Computed values

* SrPd3B [I4mm]: DFT (r2SCAN) energy above the convex hull 91 meV atom⁻¹, cohesive energy 4.54 eV atom⁻¹, density of states at the Fermi level 0.35 per eV per atom, unenhanced Sommerfeld coefficient γ 4.10 mJ/(mol K²), mass density 8.38 g/cc
* cubic La12Rh6Bi [No. 204]: DFT (r2SCAN) energy above the convex hull 24 meV atom⁻¹, cohesive energy 5.01 eV atom⁻¹, density of states at the Fermi level 0.57 per eV per atom, unenhanced Sommerfeld coefficient γ 25.5 mJ/(mol K²), mass density 7.31 g/cc, energy of formation including the spin-orbit interaction -0.688 eV atom⁻¹
* orthorhombic TiNb2Pt [No. 40]: DFT (r2SCAN) energy above the convex hull 0.0 meV atom⁻¹, cohesive energy 6.39 eV atom⁻¹, density of states at the Fermi level 0.59 per eV per atom, unenhanced Sommerfeld coefficient γ 5.52 mJ/(mol K²), mass density 10.6 g/cc, energy of formation including the spin-orbit interaction -0.588 eV atom⁻¹
* orthorhombic V5Al [No. 65]: DFT (r2SCAN) energy above the convex hull 32 meV atom⁻¹, cohesive energy 4.65 eV atom⁻¹, density of states at the Fermi level 0.79 per eV per atom, unenhanced Sommerfeld coefficient γ 11.16 mJ/(mol K²), mass density 5.59 g/cc
* YReCo [Imma]: a learned potential, quasi-harmonic to first order, at constant pressure, without any electrons' part, on a structure that the potential relaxed and DFT didn't MLIP-predicted specific heat at constant pressure at 300 K 72.3 J/(mol K)
* orthorhombic Ti3VGa2 [No. 65]: DFT (r2SCAN) energy above the convex hull 36 meV atom⁻¹, cohesive energy 4.48 eV atom⁻¹, density of states at the Fermi level 0.69 per eV per atom, unenhanced Sommerfeld coefficient γ 9.72 mJ/(mol K²), mass density 5.92 g/cc
* orthorhombic La3Rh4Si4 [No. 71]: DFT (r2SCAN) energy above the convex hull 12 meV atom⁻¹, cohesive energy 5.82 eV atom⁻¹, density of states at the Fermi level 0.49 per eV per atom, unenhanced Sommerfeld coefficient γ 12.6 mJ/(mol K²), mass density 7.25 g/cc
* Ag7Zn2In2 [Imm2]: DFT (r2SCAN) energy above the convex hull 46 meV atom⁻¹, cohesive energy 2.54 eV atom⁻¹, density of states at the Fermi level 0.24 per eV per atom, unenhanced Sommerfeld coefficient γ 6.4 mJ/(mol K²), mass density 9.30 g/cc
* chalcopyrite CuGaSe2 [No. 122]: DFT (r2SCAN) wavenumber of the lowest-lying optical phonon at the Brillouin zone centre (negative if imaginary) 63.17 cm-1, α_V/3 (300 K) 8.975 ppm/°C, Grüneisen parameter at 300 K 1.050, heat capacity C_p at 300 K 95.28 J/(mol K), entropy at 298.15 K 144.40 J/(mol K); vs measured: linear thermal expansion coefficient = 13.1 10⁻⁶/K (in the basal plane, 295 K)
* cubic Mn3Fe2Ge3O12 [No. 230]: r2SCAN+U heat capacity at constant volume (50 K) 60 J/(mol K), heat capacity at constant volume (100 K) 166 J/(mol K), heat capacity at constant volume (200 K) 306 J/(mol K), heat capacity at constant volume (298 K) 380 J/(mol K), heat capacity at constant volume (600 K) 460 J/(mol K), heat capacity at constant volume (1000 K) 484 J/(mol K)
* tetragonal La4Ni4Bi3Sb5 [No. 115]: r2SCAN+rVV10 energy above the convex hull 11 meV atom⁻¹, cohesive energy 4.45 eV atom⁻¹, density of states at the Fermi level 0.63 per eV per atom, unenhanced Sommerfeld coefficient γ 23.8 mJ/(mol K²), mass density 8.43 g/cc, energy of formation including the spin-orbit interaction -0.816 eV atom⁻¹
* tetragonal HfNbAg [No. 129]: PBEsol+DMFT coefficient of the T-linear term in the electronic heat capacity 5.760 mJ/(mol K²)
* hexagonal VS [No. 187]: PBEsol+DMFT coefficient of the T-linear term in the electronic heat capacity 5.516 mJ/(mol K²)
* cubic ZrV3Ru4 [No. 229]: PBEsol+DMFT coefficient of the T-linear term in the electronic heat capacity 37.376 mJ/(mol K²)
* hexagonal RuGe2Al6 [No. 189]: PBEsol+DMFT coefficient of the T-linear term in the electronic heat capacity 5.526 mJ/(mol K²)
* pyroxene CaCoGe2O6: r2SCAN+U heat capacity at constant volume (50 K) 24 J/(mol K), heat capacity at constant volume (100 K) 77 J/(mol K), heat capacity at constant volume (200 K) 149 J/(mol K), heat capacity at constant volume (298 K) 186 J/(mol K), heat capacity at constant volume (600 K) 228 J/(mol K), heat capacity at constant volume (1000 K) 241 J/(mol K)